Simulation summary

According to HSE06, AgYSrSTe2 [Cmcm, orthorhombic] has a lattice constant a of 4.356 Å, a unit-cell edge length b of 14.49 Å, a c-axis lattice parameter of 10.61 Å, a density ρ of 5.669 g/cm3, an average distance from each atom to its closest neighbor of 2.777 Å and a shortest interatomic distance d_min of 2.576 Å. At the r²SCAN+D3(BJ) level, Ca2TeCl2 [P-3m1, trigonal] shows a lattice constant a of 4.499 Å, a c-axis lattice parameter of 7.882 Å, a density ρ of 3.349 g/cm3 and an average distance from each atom to its closest neighbor of 2.882 Å. According to r2SCAN, LaIn2BiTe4 [P2/m] (+1.2% biaxial strain in the (001) plane) has a lattice constant a of 8.069 Å, a unit-cell edge length b of 4.646 Å, a c-axis lattice parameter of 8.184 Å, a density ρ of 6.232 g/cm3, an average distance from each atom to its closest neighbor of 3.261 Å and a minimum distance from Te to its nearest neighbors of 3.213 Å. At the r2SCAN level, Hg2CdMgSe4 [P-1, triclinic] (under biaxial strain of +1.2% in the (010) plane) shows a lattice constant a of 4.679 Å, a unit-cell edge length b of 6.997 Å, a c-axis lattice parameter of 13.61 Å, a density ρ of 6.499 g/cm3, an average distance from each atom to its closest neighbor of 2.530 Å and a minimum distance from Hg to its nearest neighbors of 2.494 Å. At the BEEF-vdW level, K2MgC2O6 [R-3m, rhombohedral] shows a lattice constant a of 5.234 Å and a c-axis lattice parameter of 17.905 Å. In the lab, K2MgC2O6 (R-3m) shows a = 5.154, c = 17.288 Å (single crystal, synchrotron single-crystal XRD). According to r2SCAN, AuRh7 [Fm-3m] has a lattice constant a of 7.682 Å, a density ρ of 13.44 g/cm3, an average distance from each atom to its closest neighbor of 2.716 Å, a minimum distance from Rh to its nearest neighbors of 2.716 Å and a distance from Rh to its farthest first-shell neighbor of 2.716 Å. According to MS2, KB3O5 [P21/c, monoclinic] has a lattice constant a of 9.337 Å, a unit-cell edge length b of 6.642 Å, a c-axis lattice parameter of 21.126 Å and an angle β between lattice vectors a and c of 94.13 deg. According to r2SCAN, Pd4SrSi2 [P42/mnm, tetragonal] has a lattice constant a of 7.954 Å and a c-axis lattice parameter of 3.755 Å.